At the hybrid DFT (HSE06) level, boron antimonide (P42/mnm) shows a density of 5.848 g/cm³, a mean distance to the nearest neighbour of 2.243 Å, a lattice constant a of 6.389 Å, a lattice constant c of 3.688 Å and a mean distance from the B site to its 4 nearest neighbours of 2.267 Å.
At the r2SCAN+rVV10 level, C4H5O4NS (P-1) shows a volume of 9.7 Å³ per atom. In experiments on it, the volume is 10.29 Å³/atom (150 K, diffraction).
According to hybrid DFT (HSE06), defect chalcopyrite cobalt thiogallate has a birefringence at 193 nm on HSE06's bands of 0.033 and a refractive index at 193 nm on HSE06's bands of 2.78.
At the hybrid DFT (HSE06) level, the point defect V(Se) in ordered ZnSe0.8S0.2 (R3m) (Wyckoff site 3a, x = 0, y = 0, z = 0.95) (remark: further charges may be stable) shows a transition level above valence band (+2/0) of 1.30 eV, a transition level below conduction band (+2/0) of 1.15 eV, a transition level above valence band (0/-2) of 2.40 eV and a transition level below conduction band (0/-2) of 0.05 eV.
At the DFT (r2SCAN) level, Nb4La6Sr5O24(001) surface (C2/c) shows a surface energy of 1.02 J/m².
At the HSE06+BSE level, ordered Sc0.25Al0.75N (Pm) shows a binding energy of the lowest direct exciton of 0.654 eV, an energy of the lowest bright exciton of 4.662 eV and a refractive index at 589 nm with excitons of 2.390.
At the DD-RSH-CAM level, CaTi2O4-type magnesium aluminium oxide shows a calculated band gap of 9.29 eV.
At the r2SCAN+rVV10 level, Sc2O3 (110) deposited on SiO2 (100) [I-42d] shows a shortest distance across of 1.61 Å.
At the r2SCAN+U level, V3SrO7(101) surface (Pmmn) (terminated by O (out of VO) over 2 O, Sr, V (out of VO) and 2 O) shows a moment within spheres of topmost atoms (V) of 0.70 μB.
At the HSE06 + spin-orbit coupling level, negative charge carriers (e⁻) in rock-salt stannous telluride (Fm-3m) shows a highest power factor over relaxation time (300 K) of 35 ×10¹⁰ W/(m K² s), a highest power factor over relaxation time (600 K) of 140 ×10¹⁰ W/(m K² s) and a highest power factor over relaxation time (900 K) of 280 ×10¹⁰ W/(m K² s).
At the DFT (r2SCAN) level, RaRuTeO6 (P312) shows a nearest neighbours (Te–O) of 1.95 Å, a nearest neighbours (Ru–O) of 2.00 Å and a nearest neighbours (Ra–O) of 2.78 Å.
According to DFT (r2SCAN), Ga4Ni2Zr3 (C2/m) has a states at the Fermi level of 0.51 per eV per atom.
According to r2SCAN+rVV10, InCuTeS (Cc) has a highest phonon frequency of 316 cm-1, a highest longitudinal phonon frequency at gamma of 316 cm-1, a mean phonon frequency of 153 cm-1, a Debye temperature of the mean phonon frequency of 293 K, a widest phonon gap of 83 cm-1 and a zero point energy of 28.4 meV/atom.
According to DFT (PBEsol), Ti2MoPt (Fm-3m) has an elastic constant C44 of 82.21 GPa, a Poisson's ratio (Hill average) of 0.302, a longitudinal speed of sound in a polycrystal of 5.646 km/s, a transverse speed of sound in a polycrystal of 3.007 km/s and an elastic Debye temperature of 405.9 K.
According to DFT (r2SCAN), Sn2RuNiNb2 (I-42d) has a distance to the next valence band of 0.40 eV.
According to PBE0, Pd3P2S8 (P-3m1) has a calculated band gap of 3.44 eV. In experiments on it, the optical gap is 2.2 eV (approximate value).
At the r2SCAN + spin-orbit coupling level, negative charge carriers (e⁻) in RhPtCuS4 (Imma) (remark: The undoped crystal's own electrons and holes change the coefficient by 10 μV/K or more up to 10¹⁸ per cm³ at 600 K and up to 10¹⁹ at 900 K, and the second set's often at heavier doping and lower temperature too. Those values hang on the gap, and on giving electrons and holes the same relaxation time. r2SCAN usually makes a gap too narrow. HSE06 gives these bands a gap of 1.32 eV) shows a Seebeck coefficient at 600 K (doping 1e+18 per cm³) of -545 μV/K, a Seebeck coefficient at 600 K (doping 1e+19 per cm³) of -442 μV/K, a Seebeck coefficient at 600 K (doping 1e+20 per cm³) of -253 μV/K and a Seebeck coefficient at 600 K (doping 1e+21 per cm³) of -103 μV/K.
According to hybrid DFT (HSE06), the point defect Gd(Ag) in NbCu2AgSe4 (P-42m) (remark: 4f levels left out) has a transition level above valence band (+2/+1) of 0.62 eV, a transition level below conduction band (+2/+1) of 1.40 eV, a transition level above valence band (+1/0) of 1.24 eV, a transition level below conduction band (+1/0) of 0.78 eV, a transition level above valence band (0/-1) of 1.96 eV and a transition level below conduction band (0/-1) of 0.05 eV.
At the DFT (r2SCAN) level, Li2BF5 (I41/amd) shows a rms displacement along one axis at 0 K (Li) of 0.090 Å, a rms displacement along one axis at 0 K (B) of 0.056 Å and a rms displacement along one axis at 0 K (F) of 0.070 Å.
At the MACE-MPA-0 (machine-learned potential) level, Cd6Rh2Pt (P-3m1) shows a formation energy of -0.11 eV per atom.
At the DFT (r2SCAN) level, Cs2PbN2O6Cl2 (I41/amd) shows a bulk over shear modulus of 2.40, a longitudinal sound speed of 2.97 km/s, a transverse sound speed of 1.54 km/s, a mean sound speed of 1.72 km/s, a Debye temperature of 187 K and a minimum lattice thermal conductivity of 0.45 W/(m K).
At the DFT (r2SCAN) level, Ga5ZnMg (P4/mmm) shows an electrons per atom (filled shells, Zn 3d) of 9.9, a band centre from the Fermi level (filled shells, Zn 3d) of -7.92 eV, an electrons per atom (filled shells, Ga 4s) of 1.3, a band centre from the Fermi level (filled shells, Ga 4s) of -5.82 eV, an electrons per atom (filled shells, Ga 4p) of 2.2 and a band centre from the Fermi level (filled shells, Ga 4p) of -3.87 eV.
According to DFT (r2SCAN), Pt5MgSc4 (P4/mmm) has an electrons per atom (filled shells, Sc 3d) of 1.8, a band centre from the Fermi level (filled shells, Sc 3d) of -3.11 eV, an electrons per atom (filled shells, Pt 5d) of 9.1 and a band centre from the Fermi level (filled shells, Pt 5d) of -3.73 eV.
According to DFT (r2SCAN), IrPdCaO6 (P-31c) (600 K) has a lattice thermal conductivity within one 100 nm grain (a) of 4.8 W/(m K), a lattice thermal conductivity within one 100 nm grain (b) of 4.8 W/(m K) and a lattice thermal conductivity within one 100 nm grain (c) of 1.7 W/(m K).